Within an estimate of Ce³⁺'s light (r2SCAN+U ΔSCF and a learned potential's force constants, scaled to measurement), Li2BaTe2 [P-3m1] is found to have an estimated Ce³⁺ 5d→4f emission energy of 2.71 eV. LaLuO3 [Ibca] was studied in an estimate of Ce³⁺'s light (r2SCAN+U ΔSCF and a learned potential's force constants, scaled to measurement), where its estimated Ce³⁺ 5d→4f emission energy equals 1.84 eV. Sr2LaAlO5 [Fmmm] was studied in an estimate of Ce³⁺'s light (PBEsol ΔSCF and a learned potential's force constants, scaled to measurement), where its estimated Ce³⁺ 5d→4f emission energy equals 2.28 eV. Within an estimate of Ce³⁺'s light (r2SCAN+U ΔSCF and a learned potential's force constants, scaled to measurement), CaSnN2 [R-3m] is found to have an estimated Ce³⁺ 5d→4f emission energy of 1.81 eV. Within an estimate of Ce³⁺'s light (PBEsol ΔSCF and a learned potential's force constants, scaled to measurement), SrGd2O4 [Pnma] is found to have an estimated Ce³⁺ 5d→4f emission energy of 2.35 eV. N-YAM (Y4Si2O7N2) was studied in an estimate of Ce³⁺'s light (r2SCAN+U ΔSCF and a learned potential's force constants, scaled to measurement), where its estimated Ce³⁺ 5d→4f emission energy equals 2.71 eV.